Simulation summary

In the lab, Cu2NiSn (alloy, Fm-3m) shows a formation enthalpy of -56.39 kJ/mol (298 K, tin solution drop calorimetry). Cu2NiSn (Pmmn) was studied in r2SCAN meta-GGA, where its E above hull equals 88 meV per atom, its cohesion energy equals 3.95 eV per atom, its density of states at the Fermi energy equals 0.39 per eV per atom, its bare Sommerfeld coefficient equals 3.64 mJ/(mol K²), its theoretical density equals 9.43 g/cc and its formation energy E_f calculated with spin–orbit coupling (SOC) equals -0.018 eV per atom.

PdPtNi2GeSi (P4mm) was studied in PBEsol+DMFT, where its Sommerfeld coefficient γ equals 2.484 mJ/(mol K²).

Within r²SCAN+rVV10, TlMgRb2Sb2 (Ibam) is found to have an E above hull of 30 meV per atom, a cohesion energy of 2.44 eV per atom, a density of states at the Fermi energy of 0.14 per eV per atom, a bare Sommerfeld coefficient of 1.98 mJ/(mol K²), a theoretical density of 4.98 g/cc and a formation energy E_f calculated with spin–orbit coupling (SOC) of -0.535 eV per atom.

Within r²SCAN+rVV10, glassy Si0.61Mg0.28Al0.11O1.67 (remark: a learned potential made the glass) is found to have a vibrational contribution to the entropy at 300 K of 1.74 k_B per atom and a zero-point energy of 96.2 meV per atom.

Li3Sr2TaN4 (Pnnm) was studied in r2SCAN meta-GGA, where its constant-volume heat capacity at 50 K equals 35 J/(mol K), its constant-volume heat capacity at 100 K equals 83 J/(mol K), its constant-volume heat capacity at 200 K equals 155 J/(mol K), its constant-volume heat capacity at 298 K equals 193 J/(mol K), its constant-volume heat capacity at 600 K equals 232 J/(mol K) and its constant-volume heat capacity at 1000 K equals 243 J/(mol K).

SnInSb (R3m) was studied in r²SCAN+rVV10, where its E above hull equals 132 meV per atom, its cohesion energy equals 2.97 eV per atom, its density of states at the Fermi energy equals 0.40 per eV per atom, its bare Sommerfeld coefficient equals 2.85 mJ/(mol K²), its theoretical density equals 6.76 g/cc and its formation energy E_f calculated with spin–orbit coupling (SOC) equals 0.001 eV per atom.

The (110) surface of Zr2Ni2GeSb (I-42d) (4.2 Å film) was studied in PBEsol+DMFT, where its Sommerfeld coefficient γ equals 31.008 mJ/(mol K²).

Within r²SCAN+U, quasi-harmonic to first order, at constant pressure, with the electrons' part, if any, RuTiLaO6 (P6322) is found to have an isobaric heat capacity Cp at 300 K from r2SCAN with a Hubbard U correction of 172.8 J/(mol K).

Within r²SCAN+rVV10, Al2Sr3Sb4 (C2/m) is found to have an E above hull of 61 meV per atom, a cohesion energy of 3.55 eV per atom, a density of states at the Fermi energy of 0.06 per eV per atom, a bare Sommerfeld coefficient of 1.35 mJ/(mol K²), a theoretical density of 4.69 g/cc and a formation energy E_f calculated with spin–orbit coupling (SOC) of -0.832 eV per atom.

ZnPt12Pd3 (P4/mmm) was studied in r2SCAN meta-GGA, where its E above hull equals 2 meV per atom, its cohesion energy equals 5.24 eV per atom, its density of states at the Fermi energy equals 1.33 per eV per atom, its bare Sommerfeld coefficient equals 50.1 mJ/(mol K²), its theoretical density equals 18.78 g/cc and its formation energy E_f calculated with spin–orbit coupling (SOC) equals -0.117 eV per atom.

Y3Co4B4C3 (I4/mmm) was studied in r2SCAN meta-GGA, where its E above hull equals 58 meV per atom, its cohesion energy equals 6.06 eV per atom, its density of states at the Fermi energy equals 0.43 per eV per atom, its bare Sommerfeld coefficient equals 14.1 mJ/(mol K²) and its theoretical density equals 6.00 g/cc.

Rh5Mn (Amm2) was studied in r2SCAN meta-GGA, where its E above hull equals 53 meV per atom, its cohesion energy equals 5.18 eV per atom, its density of states at the Fermi energy equals 1.38 per eV per atom, its bare Sommerfeld coefficient equals 19.50 mJ/(mol K²) and its theoretical density equals 11.48 g/cc.

Pd4Mg3Sc2 (P-3m1) was studied in r2SCAN meta-GGA, where its E above hull equals 40 meV per atom, its cohesion energy equals 4.00 eV per atom, its density of states at the Fermi energy equals 0.54 per eV per atom, its bare Sommerfeld coefficient equals 11.43 mJ/(mol K²) and its theoretical density equals 6.27 g/cc.

YRhZnGe2 (I-4m2) was studied in r2SCAN meta-GGA, where its E above hull equals 33 meV per atom, its cohesion energy equals 4.46 eV per atom, its density of states at the Fermi energy equals 0.33 per eV per atom, its bare Sommerfeld coefficient equals 3.85 mJ/(mol K²) and its theoretical density equals 7.63 g/cc.

Within PBEsol+DMFT, W2MoSe3Te3 (P3m1) (P = 4 GPa) is found to have a Sommerfeld coefficient γ of 5.922 mJ/(mol K²).

As measured, Cr2GaC (Cr2AlC type, P63/mmc) has a Sommerfeld coefficient of 20.248 mJ/(mol K²) (specific heat). Cr2GaC (R-3m) was studied in PBEsol+DMFT, where its Sommerfeld coefficient γ equals 18.588 mJ/(mol K²).

Cd2CaSb2 (P-3m1) was studied in PET-OMAD-S (machine-learned potential), where its minimum optical phonon frequency ω_min at the Γ point (imaginary modes negative) equals 44.43 cm^-1, its coefficient of linear expansion at 300 K averaged over the three principal axes equals 19.24 ppm/K, its CTE perpendicular to c at 300 K equals 19.10 ppm/K, its linear thermal expansivity along c at 300 K equals 19.51 ppm/K, its average Grüneisen parameter at 300 K equals 1.705 and its Cp(300 K) equals 125.30 J/(mol K).

Within r²SCAN+rVV10, InSn5Se6 (C2/m) is found to have an E above hull of 63 meV per atom, a cohesion energy of 3.46 eV per atom, a density of states at the Fermi energy of 0.27 per eV per atom, a bare Sommerfeld coefficient of 7.6 mJ/(mol K²), a theoretical density of 6.17 g/cc and a formation energy E_f calculated with spin–orbit coupling (SOC) of -0.435 eV per atom.

CaMg (Pm-3m) was studied in r²SCAN, harmonic, where its ω_upper/ω_lower of the lowest phonon gap (r2SCAN, 1 if none) equals 1, its zero-point energy EZP from r2SCAN phonons equals 26.2 meV per atom and its r²SCAN-calculated S_vib at 298 K equals 73.6 J/(mol K).

Ba2BiFeS5 (Pnma) was studied in r²SCAN+rVV10, where its constant-volume heat capacity at 50 K equals 77.4 J/(mol K), its constant-volume heat capacity at 100 K equals 144.0 J/(mol K), its constant-volume heat capacity at 200 K equals 194.4 J/(mol K), its constant-volume heat capacity at 298 K equals 209.7 J/(mol K), its constant-volume heat capacity at 600 K equals 220.5 J/(mol K) and its constant-volume heat capacity at 1000 K equals 223.2 J/(mol K).

Within PBEsol+DMFT, Al3Co4W (I4/mmm) is found to have a Sommerfeld coefficient γ of 47.992 mJ/(mol K²).

Within r2SCAN meta-GGA, Cr4InMnSe8 (F-43m) is found to have a constant-volume heat capacity at 50 K of 101 J/(mol K), a constant-volume heat capacity at 100 K of 223 J/(mol K), a constant-volume heat capacity at 200 K of 307 J/(mol K), a constant-volume heat capacity at 298 K of 329 J/(mol K), a constant-volume heat capacity at 600 K of 344 J/(mol K) and a constant-volume heat capacity at 1000 K of 347 J/(mol K).

Al9Ir2 (P21/c) was studied in r2SCAN meta-GGA, where its E above hull equals 0.0 meV per atom, its cohesion energy equals 4.78 eV per atom, its density of states at the Fermi energy equals 0.20 per eV per atom, its bare Sommerfeld coefficient equals 5.3 mJ/(mol K²), its theoretical density equals 5.87 g/cc and its formation energy E_f calculated with spin–orbit coupling (SOC) equals -0.542 eV per atom.

Within r2SCAN meta-GGA, Zn6PdMg2 (C2/m) is found to have an E above hull of 67 meV per atom, a cohesion energy of 2.03 eV per atom, a density of states at the Fermi energy of 0.28 per eV per atom, a bare Sommerfeld coefficient of 5.94 mJ/(mol K²) and a theoretical density of 6.25 g/cc.

SnZrBa2O6 (Fm-3m) was studied in DFT (PBEsol), where its coefficient of linear expansion at 300 K averaged over the three principal axes equals 7.363 ppm/K, its average Grüneisen parameter at 300 K equals 1.472, its Cp(300 K) equals 208.8 J/(mol K) and its entropy at 298.15 K equals 245.5 J/(mol K).

RuPrSi (P4/nmm) was studied in PBEsol+DMFT, where its Sommerfeld coefficient γ equals 5.598 mJ/(mol K²).

Sn3MgTe4 (P4/mmm) was studied in r²SCAN+rVV10, where its constant-volume heat capacity at 50 K equals 124.0 J/(mol K), its constant-volume heat capacity at 100 K equals 173.6 J/(mol K), its constant-volume heat capacity at 200 K equals 192.0 J/(mol K), its constant-volume heat capacity at 298 K equals 196.0 J/(mol K), its constant-volume heat capacity at 600 K equals 198.4 J/(mol K) and its constant-volume heat capacity at 1000 K equals 199.2 J/(mol K).

Within r²SCAN+rVV10, glassy Si0.55Al0.27B0.11Ti0.07O1.81 (remark: a learned potential made the glass; the cells have voids) is found to have a vibrational contribution to the entropy at 300 K of 1.71 k_B per atom and a zero-point energy of 102 meV per atom.

Within r²SCAN+rVV10, glassy silicon lanthanum oxynitride (La/(Si+La) = 0.06, N/(N+O) = 0.35) (remark: a learned potential made the glass) is found to have a vibrational contribution to the entropy at 300 K of 1.55 k_B per atom and a zero-point energy of 105 meV per atom.

Within r2SCAN meta-GGA, PaRb2F7 (C2/c) is found to have a phonon contribution to the entropy (T = 50 K) of 44 J/(mol K), a phonon contribution to the entropy (T = 100 K) of 114 J/(mol K), a phonon contribution to the entropy (T = 200 K) of 230 J/(mol K), a phonon contribution to the entropy (T = 298 K) of 314 J/(mol K), a phonon contribution to the entropy (T = 600 K) of 478 J/(mol K) and a phonon contribution to the entropy (T = 1000 K) of 603 J/(mol K).

the (010) Co2Sc7S2 surface (Imm2) (slab thickness = 6.8 Å) was studied in PBEsol+DMFT, where its Sommerfeld coefficient γ equals 39.62 mJ/(mol K²).

Within r²SCAN+U, MoCrO3 (R-3) is found to have a constant-volume heat capacity at 50 K of 7.0 J/(mol K), a constant-volume heat capacity at 100 K of 28.0 J/(mol K), a constant-volume heat capacity at 200 K of 68.0 J/(mol K), a constant-volume heat capacity at 298 K of 91.5 J/(mol K), a constant-volume heat capacity at 600 K of 114.5 J/(mol K) and a constant-volume heat capacity at 1000 K of 121.0 J/(mol K).